Computed values

formula  space group  case  method  remark  result  measured
AlCu₂BSe₄  I4̄  -  hybrid DFT (HSE06)  -  calculated minimum direct band gap 2.64 eV  -
Zn₆Fe₆Hf  Immm  -  DFT (r2SCAN)  -  number of electrons in occupied 5d states per Hf atom 3.4; centroid of the occupied Hf 5d PDOS (E_F = 0) -2.22 eV; number of electrons in occupied 3d states per Fe atom 6.9; centroid of the occupied Fe 3d PDOS (E_F = 0) -2.38 eV; number of electrons in occupied 3d states per Zn atom 10; centroid of the occupied Zn 3d PDOS (E_F = 0) -7.36 eV  -
cobalt trifluoride  C2/c  -  r²SCAN+U  -  principal component of the electric field gradient at the cobalt site 20.2 ×10²¹ V/m²; Co-site field-gradient asymmetry parameter 0.28; absolute value of eQV_zz/h at the cobalt nucleus 205 MHz; highest-frequency Co NQR line 43.6 MHz  -
CsSb4F13  I-4  -  DFT (r2SCAN)  -  number of electrons in occupied 2p states per F atom 5.6; F 2p-band center vs. VBM (occupied states) -3.09 eV  -
P63mc MoN(11-20) on P3121 GeO2(10-10)  -  -  r²SCAN+rVV10  -  shortest nearest-neighbour distance across the interface 1.88 Å  -
wurtzite zinc oxide  P6₃mc  silver on the zinc site neighboring an oxygen monovacancy  hybrid DFT (HSE06)  -  binding energy of the complex for Ag_Zn⁰ + V_O⁺² → (Ag_Zn–V_O)⁺² (positive if bound) 0.86 eV; binding energy of the complex for Ag_Zn⁻¹ + V_O⁺² → (Ag_Zn–V_O)⁺¹ (positive if bound) 1.75 eV; binding energy of the complex for Ag_Zn⁻¹ + V_O⁰ → (Ag_Zn–V_O)⁻¹ (positive if bound) 1.73 eV  -
Bi₂Ge₂O₇  C2/m  -  hybrid DFT (HSE06)  -  clamped-ion dielectric permittivity ε(∞) 4.13; index of refraction 2.03; Δn 0.135; R (below E_g) 0.116; electronic polarizability volume 19.8 Å³ per formula unit  -
Sn₇CuTi₁₀  P3̄1m  119Sn nuclear gamma resonance (NGR) spectrum  DFT (r2SCAN)  -  ⟨δ⟩ relative to CaSnO₃ or SnO₂ 1.73 mm/s  -
MnCu3  Pm-3m  (111) surface, slab: large  learned potential, on a structure that it relaxed and DFT didn't  -  F adsorption energy from a machine-learned potential (geometry optimized with that potential, not DFT) -0.64 eV  -
AgBa₂O₂Cl  R3̄m  -  r²SCAN+rVV10  -  avg. Bader vol. (Ag) 31.8 Å^3; avg. Bader vol. (Ba) 26.9 Å^3; avg. Bader vol. (O) 17.2 Å^3; avg. Bader vol. (Cl) 33.4 Å^3  -
MoBaTeO₅F₂  P2₁/c  -  DFT (r2SCAN)  -  electron DOS effective mass 5.3 m_0; effective DOS N_c (T = 300 K) 3e+20 cm^-3; CB1–CB2 separation 0.00 eV; hole effective mass m_h* 2.2 m_0; density-of-states mass m_d* for holes 2.5 m_0; effective density of states for holes at T = 300 K 9.8e+19 cm^-3  -
Pb₉As₄S₁₅  R3m  -  r²SCAN+rVV10 shifted to the HSE06 gap  -  long-wavelength index of refraction 3.04; clamped-ion dielectric permittivity ε(∞) 9.22; 589 nm refractive index 3.51; double refraction at long wavelengths 0.039; birefringence at 589 nm 0.032; direct absorption edge (α = 1 μm⁻¹) 2.34 eV  -
C4H5O4NS  P-1  -  hybrid DFT (HSE06)  -  calculated minimum direct band gap 4.86 eV; calculated E_gap with SO coupling 4.80 eV  -
Al₃CoLa₃Si₂  P6̄2m  -  DFT (r2SCAN)  -  volume scaling exponent of the magnetic moment 3.93; bulk modulus of elasticity 74.1 GPa  -
LuBa₂PO₆  Fm3̄m  (001) biaxial strain, ε = -0.8%  PET-MAD-S 1.6 (machine-learned potential)  -  min. optical phonon freq. at Γ (imag. as negative) 146.4 1/cm  -
Al₃NiSc₃Ge₂  P6̄2m  -  DFT (r2SCAN)  -  wavelength of the reflectance dip 400 nm; reflectivity at the dip wavelength 46 %  -
zinc orthostannate  P4₁22  -  DFT (r2SCAN)  without LO-TO splitting  highest phonon wavenumber at q = 0 (without LO–TO splitting) 658 1/cm  Zn2SnO4 (inverse spinel, Fd-3m): highest zone-centre phonon 667 cm⁻¹ (ceramic, 300 K, Raman spectroscopy)
InSeF  C2/m  sheet, 1 layer  HSE06+BSE  -  binding energy of the first direct exciton 1.127 eV; excitation energy of the lowest-lying bright excitonic state 1.829 eV  -
ZrNiSe₂  P2/m  -  DFT (r2SCAN)  -  C46 15.8 GPa  -
Zn₂CuBa₂P₃  P6₃/mmc  -  DFT (r2SCAN)  -  mean Ba on-site force constant 76 N/m; mean Cu on-site force constant 69 N/m; mean Zn on-site force constant 71 N/m; mean P on-site force constant 110 N/m  -
Al₅Ni₂Sc  I4/mmm  -  DFT (r2SCAN)  -  principal component of the electric field gradient at the scandium site 0.23 ×10²¹ V/m²; Sc-site field-gradient asymmetry parameter 0.00; absolute value of eQV_zz/h at the scandium nucleus 1.22 MHz; highest-frequency Sc NQR line 0.262 MHz; principal component of the electric field gradient at the nickel site -1.29 ×10²¹ V/m²; Ni-site field-gradient asymmetry parameter 0.00  -
CdAs2  I4122  Sr substituting for Cd, 1 in 16  DFT (r2SCAN)  -  energy of substitution -1.69 eV  -
Co₂Tl₃KCl₈  P3̄m1  -  r²SCAN+U+rVV10  -  electron DOS effective mass 11 m_0; effective DOS N_c (T = 300 K) 8.8e+20 cm^-3; spacing of the two lowest conduction bands in the spin channel of the CBM 0.00 eV; hole effective mass m_h* 9.7 m_0; density-of-states mass m_d* for holes 9.1 m_0; effective density of states for holes at T = 300 K 6.9e+20 cm^-3  -
Fe₃V₂Ta  P4/mmm  -  r²SCAN + SOC  -  anisotropy constant K -0.37 MJ/m³; spin magnetization 0.43 T  -